Computed values

compound  symmetry  case  method  remark  result  expt.
M'-type YbTaO4  -  -  DFT-r2SCAN  -  hole effective mass at 10 degrees from the direction perpendicular to the bc plane 4.0 m_0; hole effective mass along b 9.1 m_0; hole mass 10° off the c-axis 11 m_0  -
tetragonal Ca2Ni4RhGe3  P-4m2  -  DFT-r2SCAN  -  magnetic moment per atom 0.1 μ_B/atom  -
weberite-type La3TaO7  -  -  r2SCAN with spin–orbit coupling  -  spin splitting of the valence band 0.00 meV; k-linear spin-splitting coefficient of the valence band 0.00 eV Å; conduction-electron spin splitting 0.00 meV; conduction-band spin-splitting coefficient α 0.00 eV Å  -
CdGaON  Pca21  -  DFT-r2SCAN  -  fixed-lattice dE_CBM/dT at 300 K -0.11 meV/K; conduction band edge shift due to zero-point motion in a fixed cell -51 meV; CBM renormalization at 300 K without thermal expansion -71 meV  -
orthorhombic Mg5Ga2  Ibam  -  DFT-r2SCAN  -  orbital-resolved DOS at EF for Ga 4s (eV⁻¹ per Ga atom) 0.041; orbital-resolved DOS at EF for Ga 4p (eV⁻¹ per Ga atom) 0.68  -
tetragonal Sc7In3N2  I4/mmm  -  the RPA on the bulk modulus (on r2SCAN's orbitals)  -  bulk modulus in the random-phase approximation 101 GPa  -
orthorhombic TaNb2Se5  Cmcm  -  r2SCAN+rVV10  the magnetic order is undecided  largest atom-resolved magnetic moment 1.03 μ_B; net magnetization 0.00 T; absolute DOS spin polarization at EF 0.00 %; magnetic energy difference ΔE = E_other − EFM (lowest-energy other order) -4 meV per magnetic atom  -
PtAg3  I4/mmm  -  r2SCAN+SOC  -  DOS near EF (about ±0.2 eV) 0.291 states/eV per atom; average band velocity magnitude at EF 8.919 10⁵ m/s  -
(001)-oriented tetragonal Ca4In2N surface  I4_1/amd  top layer In, then Ca  DFT-r2SCAN  -  surface energy γ 0.9 J m-2  -
triclinic C14H20N6NiS4  P-1  -  DFT-HSE06  -  calculated minimum direct band gap 2.22 eV; calculated band-gap energy (incl. SOC) 2.09 eV  -
tetragonal Ti2PdIn  P4/mmm  -  DFT-r2SCAN  -  ρλ along the worst axis 36.4 ×10⁻¹⁶ Ω m²  -
BaSr3F8  Pm-3m  interstitial F  r2SCAN with HSE06 band edges  -  zero-phonon energy for electron capture at a centre of charge 0 6.96 eV; relaxation energy E_rel (electron capture, initial charge 0) 1.31 eV; average phonon energy for electron capture in charge state 0 35 meV; lower-bound Huang-Rhys factor for capture of an electron by the defect with charge 0 37.6; classical activation energy for non-radiative electron capture by a centre of charge 0 6.09 eV; free-to-bound emission peak (radiative electron capture, initial q = 0) 5.65 eV  -
monoclinic Sr2CePtO6  P2_1/c  -  DFT-r2SCAN  -  mean atomic volume 14 Å^3/atom  -
cubic VRu2Mg  Fm-3m  10 GPa  MS2  -  DOS near EF (about ±0.2 eV) 0.796 states/eV per atom; average band velocity magnitude at EF 3.748 10⁵ m/s  -
tetragonal TiSn2O4  P4_2/mbc  -  r2SCAN with spin–orbit coupling  The undoped crystal's own electrons and holes change the coefficient by 10 μV/K or more up to 10¹⁸ per cm³ at 900 K, and the second set's often at heavier doping and lower temperature too. Those values hang on the gap, and on giving electrons and holes the same relaxation time. r2SCAN usually makes a gap too narrow  thermoelectric power of the undoped crystal at 600 K 321 uV/K; thermoelectric power of the undoped crystal at 900 K 214 uV/K  -
tetragonal Y2MgCu2  P4/mbm  -  DFT-r2SCAN  -  Bader partial charge averaged over Y sites 1.50 e; Bader partial charge averaged over Mg sites 0.89 e; Bader partial charge averaged over Cu sites -1.94 e  -
orthorhombic TaW3Mo4  Immm  -  DFT-r2SCAN  -  CIE 1976 lightness 80; CIE a* 1; CIELAB yellow-blue coordinate b* 0.00; chroma C* 1  -
tetragonal FeCo2  I4/mmm  -  DFT-r2SCAN  -  largest atom-resolved magnetic moment 2.99 μ_B; net magnetization 2.27 T; absolute DOS spin polarization at EF 57 %; magnetic energy difference ΔE = E_other − EFM (lowest-energy other order) 239 meV per magnetic atom  -
hexagonal PrCd2  P6/mmm  neutral cadmium monovacancy (VCd), cadmium-rich environment  DFT-r2SCAN  -  E_form 1.4 eV  -
BeCN2  I-42d  electrons  HSE06 with spin–orbit coupling  -  thermopower S with 1e+18 carriers/cm³ at 600 K -642 uV/K; thermopower S with 1e+19 carriers/cm³ at 600 K -444 uV/K; thermopower S with 1e+20 carriers/cm³ at 600 K -252 uV/K; thermopower S with 1e+21 carriers/cm³ at 600 K -106 uV/K  -
A15 Cr3Pt  -  2.5 GPa  DFT-r2SCAN  -  lattice parameter along the a axis 4.616 angstrom; density 11.86 g cm⁻³; avg. NN distance rNN 2.376 angstrom; shortest bond length from Cr to its first coordination sphere 2.308 angstrom; maximum first-shell Cr–neighbour separation r_max 2.827 angstrom; change in cell volume -0.862 %  Cr3Pt (Pm-3n) at ambient pressure: a = 4.712 Å (diffraction)
Sr2AlGe  P21/m  -  DFT-r2SCAN  -  Al–Ge nearest-neighbor distance 2.62 angstrom; Sr–Ge nearest-neighbor distance 3.32 angstrom  -
monoclinic Co3Pt  C2/m  -  DFT-r2SCAN  -  R(450 nm) 63 %; R(550 nm) 63 %; R(633 nm) 67 %; R(650 nm) 68 %  -
Sr0.5Ca0.5Hf0.75Sn0.25O3/SrSnO3 heterojunction, strained to AgTa0.5Nb0.5O3 (001)  -  -  a dielectric-dependent hybrid with spin–orbit coupling  -  valence band step from SrSnO3 to Sr0.5Ca0.5Hf0.75Sn0.25O3 0.351 eV; calculated band gap of Sr0.5Ca0.5Hf0.75Sn0.25O3 6.886 eV; calculated band gap of SrSnO3 4.667 eV  -
Y2Co(SO4)2(TeO3)2  P-1  -  r2SCAN+U  -  Vzz(Te) -49.1 ×10²¹ V/m²; asymmetry parameter η of the Te EFG tensor 0.16; Vzz(S) 0.84 ×10²¹ V/m²; asymmetry parameter η of the S EFG tensor 0.65; absolute value of the nuclear quadrupole coupling constant of sulfur 1.41 MHz; highest nuclear quadrupole resonance frequency of sulfur 0.756 MHz  -
cubic Er3Fe5O12  Ia-3d  -  r2SCAN+U  4f levels left out  convex hull distance ΔE_hull 4 meV atom⁻¹; density 6.92 g cm⁻³; net magnetisation without the 4f contribution 5 μB per formula unit  density 6.859 g/cm³ (garnet)
monoclinic Ag3SiF7  Cm  -  DFT-r2SCAN  -  convex hull distance ΔE_hull 26 meV atom⁻¹; crystal binding energy relative to isolated atoms 3.97 eV per atom; density 5.65 g cm⁻³  -
rhombohedral ZnZrO3  R-3c  -  DFT-r2SCAN  -  calculated minimum direct band gap 4.27 eV  -
monoclinic FePaOsO6  C2/c  -  r2SCAN+U  -  Fe 3d PDOS per atom integrated over occupied states 6.1; occupied Fe 3d band centre relative to the VBM -3.51 eV; Pa 6d PDOS per atom integrated over occupied states 1.5; occupied Pa 6d band centre relative to the VBM -5.09 eV; Pa 5f PDOS per atom integrated over occupied states 1.5; occupied Pa 5f band centre relative to the VBM -3.16 eV  -
amorphous Si69Mg31 oxynitride with 25% N  -  -  r2SCAN+rVV10  a learned potential made the glass; this method failed its lab check; its conductivities tend to be low  Allen–Feldman thermal conductivity κAF at T = 600 K 1.36 W/(m K)  -
hexagonal perovskite RbNiCl3  -  -  r2SCAN+U  -  shear elastic modulus 6.8 GPa; Young's modulus E 18.3 GPa; Poisson's ratio 0.35; density 3.31 g cm⁻³; incompressibility K 20.1 GPa; Ranganathan–Ostoja-Starzewski anisotropy index 11  -
cubic Hf2IrCu  Fm-3m  -  DFT-r2SCAN  -  CIE 1976 lightness 71; CIE a* 8; CIELAB yellow-blue coordinate b* 14; chroma C* 16  -